{"compound": "La2Cu2O5", "space_group": "Pbam", "method": "r²SCAN", "density ρ [g/cc]": 7.22, "formation energy with respect to competing phases [meV/atom]": 14, "E_coh [eV atom⁻¹]": 5.70}
{"compound": "Cu3Au-type PtCu3", "method": "GGA-PBEsol", "remark": "without LO-TO splitting", "highest-frequency Γ mode without LO–TO splitting [cm^-1]": 240}
{"compound": "HfPN3", "space_group": "Amm2", "method": "HSE", "calculated band-gap energy [eV]": 1.8}
{"compound": "TaS2", "space_group": "P63/mmc", "method": "r²SCAN", "E_f [eV atom⁻¹]": -1.2, "measured": "formation enthalpy = -354 kJ/mol, or -1.223 eV/atom (powder, Kubaschewski's thermochemical tables)"}
{"compound": "cubic KBH4", "space_group": "F-43m", "method": "r²SCAN", "average volume per atom [Å3/atom]": 12, "measured": "KBH4 (P42/nmc): volume = 12.01 Å³/atom (diffraction)"}
{"compound": "ZrNi2Al", "space_group": "Fm-3m", "method": "SCAN", "average volume per atom [Å3/atom]": 14}
{"compound": "ThC2", "space_group": "P3121", "system": "wavelength: 633, thickness: 10", "method": "r²SCAN+rVV10, for the best-conducting or the mean polarisation", "remark": "above a zero of ε1 at 3.18 eV that is too damped to count", "energy of the lowest-lying plasmon mode for the most conducting or the mean polarization [eV]": 16.19}
{"compound": "BaTb2MgO5", "space_group": "Immm", "method": "r²SCAN", "remark": "4f levels left out", "calculated direct band gap [eV]": 3.44}
{"compound": "rock-salt CaS", "system": "+0.75% biaxial strain parallel to (001)", "method": "GGA-PBEsol", "hole eff. mass (directional harmonic avg.) [m0]": 0.477, "isotropic shear modulus μ (Hill approximation) [GPa]": 40.95, "VRH-averaged elastic modulus E [GPa]": 99.65, "strain-induced change in total energy [meV/atom]": 1.153, "average in-plane normal stress (+ tensile, − compressive) [GPa]": 1.101}
{"compound": "zinc-blende GaP", "system": "+0.75% biaxial strain parallel to (001)", "method": "GGA-PBE", "calculated band-gap energy [eV]": 1.5, "measured": "GaP (F-43m): band gap = 2.24 eV (p-type)"}
{"compound": "Na3MgIn4", "space_group": "P4/mmm", "method": "r²SCAN", "average volume per atom [Å3/atom]": 25}
{"compound": "Li2SrCd2", "space_group": "I4/mmm", "system": "wavelength: 230, thickness: 10", "method": "r²SCAN+rVV10", "chroma √(a*² + b*²)": 14, "solar absorptivity of a planar surface [%]": 22, "luminous transmittance in daylight (10 nm film) [%]": 58, "width of the photon-energy range with indefinite permittivity [eV]": 0.00, "variation of reflectance R with polarisation at 230 nm [points]": 6}